Simulation summary

formula & symmetry & system & functional & result & expt. \\
\hline
InGa$_{7}$Se$_{6}$S$_{2}$ & No. 156 & - & HSEsol+SOC & calculated E$_{g}$^dir 1.657 eV & - \\
LiCaCoH$_{6}$ & No. 216 & - & GW (G₀W₀@HSE06) & calculated E$_{g}$^dir 4.509 eV & - \\
CaH$_{2}$ & No. 136 & - & HSE06 hybrid DFT & calculated E$_{g}$^dir 4.097 eV; median optical transition energy 8.102 eV; E − E(P63/mmc) 47.74 meV/atom & - \\
In$_{3}$Al$_{3}$Sb$_{2}$As$_{4}$ & No. 156 & - & revM11 & calculated E$_{g}$^dir 4.878 eV & - \\
SrZnO$_{2}$ & No. 33 & - & HISS & calculated E$_{g}$^dir 4.483 eV & SrZnO2 (Pnma): band gap = 3.95 eV (nanostructure, optical absorption edge) \\
CdZn3SeTe3 & R3m & at 2 GPa & HSE06 hybrid DFT & calculated E$_{g}$^dir 1.898 eV & - \\
In6GaP7 & R3 & - & evGW0@r2SCAN & calculated E$_{g}$^dir 1.531 eV & - \\
Ba4SSe3 & Cmmm & - & M06-SX & calculated E$_{g}$^dir 2.968 eV; hole eff. mass (directional harmonic avg.) 0.510 m_0 & - \\
Ba$_{6}$MoWO$_{12}$ & No. 148 & +1% (10$\bar{1}$0) biaxial strain & HSE06 hybrid DFT & calculated E$_{g}$^dir 4.010 eV; strain energy 1.252 meV/atom; half-trace of the in-plane stress tensor (compression negative) 1.244 GPa & - \\
GaBrI$_{2}$ & No. 12 & external pressure of 4.5 GPa & HSE06+D3 & calculated E$_{g}$^dir 3.285 eV & - \\
Ba6SeTe3S2 & C2 & - & vdW-DF-cx & calculated E$_{g}$^dir 1.813 eV & - \\
double perovskite Cs$_{2}$NaScBr$_{6}$ & - & - & HSE06 hybrid DFT & calculated E$_{g}$^dir 4.594 eV & - \\
BaCu$_{2}$S$_{2}$ & No. 141 & - & HSE06 hybrid DFT & calculated E$_{g}$^dir 2.784 eV & BaCu2S2 (α, Pnma): band gap = 2.3 eV \\
pyrochlore-type In$_{2}$Si$_{2}$O$_{7}$ & - & external pressure of 5 GPa & r2SCAN meta-GGA & calculated E$_{g}$^dir 3.310 eV & - \\
BeZn3STe3 & R3m & - & optB88-vdW & calculated E$_{g}$^dir 0.568 eV & - \\
K$_{2}$HgPbO$_{4}$ & No. 10 & - & r2SCAN meta-GGA & calculated E$_{g}$^dir 0.641 eV & - \\
In4GaBP6 & C222 & - & r2SCAN meta-GGA & calculated E$_{g}$^dir 0.933 eV & - \\
NaAg$_{3}$HfTe$_{4}$ & No. 215 & +1.6% [001] uniaxial strain & PBEsol0 & calculated E$_{g}$^dir 3.553 eV & - \\
RbCN$_{5}$O$_{2}$ & No. 9 & - & HSE06 hybrid DFT & calculated E$_{g}$^dir 4.399 eV & - \\
Zr$_{2}$N$_{2}$Se & No. 194 & +0.5% (0001) biaxial strain & DFT (PBEsol) & calculated E$_{g}$^dir 1.442 eV & - \\
In2AlP2Sb & P3m1 & - & HSE06 hybrid DFT & calculated E$_{g}$^dir 0.935 eV & - \\
Zn$_{6}$STe$_{5}$ & No. 156 & -3% (10$\bar{1}$0) biaxial strain & GW (G₀W₀@PBEsol) & calculated E$_{g}$^dir 1.255 eV & - \\
BaZrSb$_{2}$O$_{8}$ & No. 164 & - & TASK & calculated E$_{g}$^dir 4.114 eV & - \\
C3H5Br5NNb & Pna21 & on the lattice of C3H5Cl5NNb & TASK & calculated E$_{g}$^dir 2.287 eV & - \\
Au$_{2}$BiScSe$_{4}$ & No. 38 & - & mBEEF & calculated E$_{g}$^dir 0.401 eV & - \\
CdZn$_{2}$S$_{3}$ & No. 156 & - & HSE06 hybrid DFT & calculated E$_{g}$^dir 2.384 eV & - \\
Ca$_{2}$ScNbO$_{6}$ & No. 225 & - & DFT (PBEsol) & calculated E$_{g}$^dir 2.772 eV & - \\
BaSrCdF6 & Imm2 & - & RS-DDH+SOC & calculated E$_{g}$^dir 9.382 eV & - \\
Sr$_{2}$Nb$_{2}$O$_{7}$ & No. 12 & - & HSE06 hybrid DFT & calculated E$_{g}$^dir 5.812 eV & Sr2Nb2O7 (layered perovskite, Cmc21): band gap = 3.9 eV \\
chalcopyrite AgInS2 & I-42d & +4.5% shear strain between [100] and [001] & B3LYP & calculated E$_{g}$^dir 1.682 eV; strain energy 4.190 meV/atom; shearing stress 1.142 GPa & unstrained AgInS2 (chalcopyrite, I-42d): band gap = 1.9 eV (298 K, low-temperature form) \\
NiO2 & P63mc & - & HSE06+D3(BJ) & calculated E$_{g}$^dir 2.926 eV; arithmetic mean of the Voigt and Reuss shear moduli 54.36 GPa; aggregate Young's modulus Y (VRH) 134.2 GPa; elastic modulus C$_{11}$ 423.2 GPa; elastic modulus C$_{12}$ 88.69 GPa; elastic modulus C$_{13}$ 17.21 GPa & - \\
Rb$_{4}$SSe & No. 123 & +0.5% (001) biaxial strain & HSE06 hybrid DFT & calculated E$_{g}$^dir 2.775 eV; strain energy 0.097 meV/atom; half-trace of the in-plane stress tensor (compression negative) 0.158 GPa & - \\